DFT results

| Crystal | Symmetry | Case | Method | Remark | Result | experiment |
|---|---|---|---|---|---|---|
| a-(Nb₂O₅)₀.₄₀₈(TiO₂)₀.₅₉₂ | - | - | r2SCAN with HSE06's shift | a learned potential made the glass | calculated Tauc gap 4.045 eV; refractive index at 633 nm 2.289 | - |
| BaNi₃Au₂ | P6/mmm | - | r2SCAN meta-GGA | - | absorption of a small sphere in water (400 to 700 nm) 18 μm²/μm³; absorption of a small sphere in water (700 to 1350 nm) 5.4 μm²/μm³ | - |
| FePt₃ | I4/mmm | (001) biaxial strain, ε = +1.5% | PET-OMat-S (machine-learned potential) | - | energy relative to the unstrained cell 4.214 meV/atom; mean in-plane stress, positive in tension 3.005 GPa | - |
| Ruddlesden-Popper Ca₃Ti₂O₇(100)/orthorhombic CaTiO₃(010) junction | - | - | r2SCAN+rVV10 | - | work of separation 2.99 J/m²; shortest distance across 1.94 Å; interface dipole -2.45 eV | - |
| Y2Cu2In3 | C2/m | - | r2SCAN meta-GGA | - | mean Bader charge (Y) 1.58 e; mean Bader charge (Cu) -0.90 e; mean Bader charge (In) -0.46 e | - |
| CsAtCl₂ | R3̄m | - | r2SCAN+rVV10 | - | electron density of states mass 2.1 m_e; effective density of conduction states at 300 K 7.5e+19 per cm³; distance to the next conduction band 3.25 eV; hole mass 1.4 m_e; hole density of states mass 3.4 m_e; effective density of valence states at 300 K 1.5e+20 per cm³ | - |
| Sr7Y6SF30 | R-3 | - | HSE06 hybrid DFT | - | calculated band gap 6.75 eV | - |
| PdZnAl₄ | I4₁/amd | - | r2SCAN meta-GGA | - | plasma frequency 6.80 eV; rms Fermi velocity 10.2 ×10⁵ m/s; resistivity times mean free path 11.7 ×10⁻¹⁶ Ω m²; lowest plasma frequency 6.69 eV; highest plasma frequency 7.00 eV; resistivity times mean free path along best axis 11.2 ×10⁻¹⁶ Ω m² | - |
| hexagonal MgTe(101̄0)/wurtz-stannite Cu₂ZnSiS₄(010) junction | - | - | r2SCAN+rVV10 | - | work of separation 0.34 J/m²; shortest distance across 2.64 Å; interface dipole 0.58 eV | - |
| BiMnO(AsO₄) | P1̄ | at T = 300 K | r2SCAN+U | - | frequency below which heat is carried in 100 nm grains (50%) 48 cm-1; frequency below which heat is carried in 100 nm grains (90%) 191 cm-1 | - |
| CdBeS₂ | I4̄2d | S vacancy defect (VS), growth conditions most conducive to defect formation | r2SCAN with HSE06 band edges | - | formation energy with Fermi level at valence band top (charge +2) -1.37 eV; formation energy with Fermi level at valence band top (charge +1) 0.22 eV; formation energy with Fermi level at valence band top (charge 0) 1.51 eV; formation energy with Fermi level at valence band top (charge -1) 5.22 eV; formation energy with Fermi level at valence band top (charge -2) 8.83 eV | - |
| lithium perrhenate | P1̄ | (010) slab, outermost layer a half layer of O, subsurface LiO (out of Li₂ReO₂), Re, O and O, from the bulk band edges | r2SCAN meta-GGA | - | surface ionization energy 8.48 eV | - |
| LaGaSn | Cc | - | r2SCAN meta-GGA | - | states at Fermi level with spin-orbit coupling 0.06 per eV per atom | - |
| RbNiAsO₄ | R3̄ | - | r2SCAN+U | - | calculated least direct gap 3.72 eV | - |
| Y₂Pd₃Ga₄Al | P4̄m2 | - | r2SCAN meta-GGA | - | volume 18.4 Å³/atom | - |
| ordered SrIn₀.₅Ga₁.₅ | Fmmm | - | r2SCAN meta-GGA | - | formation energy -0.57 eV/atom | - |
| AuAg | P-3m1 | neutral Ar interstitial, 36-atom cell | r2SCAN+D4 | doubtful | density of states within about 0.4 eV of the Fermi level 0.294 states/eV per atom | - |
| Mg2CdHg4S7 | R3m | - | mTASK | - | hole mass (harmonic mean over directions) 0.395 m_e | - |
| Hf substituting for Ti at the TiSi(101)/Si(001) interface | - | impurity sheet density 1.69×10¹⁴ cm⁻² | HSE06 hybrid DFT | an idealized interface; the same calculation in r2SCAN failed its lab check | segregation energy (from the interior of TiSi) -0.02 eV; shift of the electron barrier (doped less clean) -0.01 eV | - |
| Mn₂Fe₂Ru | C2/m | - | r2SCAN meta-GGA | - | largest spin moment within a sphere 3.49 μB | - |
| skutterudite SrRu₄Sb₁₂ | - | - | r2SCAN meta-GGA | - | mean linear thermal expansion (100 K) 6.4 ppm/K; mean linear thermal expansion (200 K) 8.6 ppm/K; mean linear thermal expansion (300 K) 9.1 ppm/K; mean linear thermal expansion (400 K) 9.4 ppm/K; mean linear thermal expansion (500 K) 9.5 ppm/K; mean linear thermal expansion (700 K) 9.7 ppm/K | - |
| BaCa₂As₂ | P3̄m1 | - | r2SCAN + spin-orbit coupling | - | undoped conductivity over relaxation time (900 K) 0.00045 ×10¹⁸ per Ω m s | - |
| YBiO4 | P2/c | (11-1) surface | r2SCAN meta-GGA | - | surface ionization energy 7.08 eV | - |
| α″-Fe₈N | - | - | DFT (PBEsol) | - | resistivity at 300 K (a) 34 μΩ cm; resistivity at 300 K (c) 25 μΩ cm | Fe8N (α''-martensite, bct, I4/mmm): resistivity 30 μΩ cm (film) |
| amorphous Si94Al6 oxide | - | - | r2SCAN+rVV10 | a learned potential made the glass | density 2.229 g/cm³; Young's modulus 72.440 GPa; mean coordination of the cations 4.005; mean bond length 1.627 Å; formation energy -2.964 eV/atom | - |
| gallium(III) sulfide | P6₁22 | - | r2SCAN meta-GGA | - | shear modulus 25.2 GPa; Young's modulus 62.3 GPa; Poisson ratio 0.24; density 3.56 g/cm³; hydrostatic bulk modulus 38.5 GPa; universal anisotropy index 0.11 | Ga2S3 (Cc): bulk modulus 47 GPa (powder, high-pressure X-ray diffraction); Ga2S3 (α): density 3.65 g/cm³ |
| SrPt₂O₆ | P3̄1m | - | r2SCAN meta-GGA | - | rms displacement along one axis at 298 K (Sr) 0.096 Å; rms displacement along one axis at 298 K (Pt) 0.076 Å; rms displacement along one axis at 298 K (O) 0.102 Å | - |
| CuNb2Sb3 | P-4m2 | +1.5% uniaxial strain along [001] | HSE06 hybrid DFT | - | volume 19.7 Å³/atom | - |
| Sr₂MnNi₃Ge₄ | P4̄m2 | - | r2SCAN meta-GGA | - | elastic constant (C11) 152 GPa; elastic constant (C12) 36.1 GPa; elastic constant (C13) 67.7 GPa; elastic constant (C33) 124 GPa; elastic constant (C44) 59.6 GPa; elastic constant (C66) 33.1 GPa | - |
| SrLa₂Te₂F₄ | I4/mmm | - | EV93 | doubtful | mean electronic relative permittivity 6.177; long-wavelength refractive index (mean over directions) 2.485 | - |
| Y₂PTe | R3m | - | DFT (PBEsol) | - | bulk modulus 79 GPa | - |
| LaPdCuZn | R3m | -3.6% biaxial strain in (112̄0), no Poisson relaxation | PET-OMat-S (machine-learned potential) | - | lowest optical phonon at the zone centre (negative if imaginary) 95.83 cm⁻¹ | - |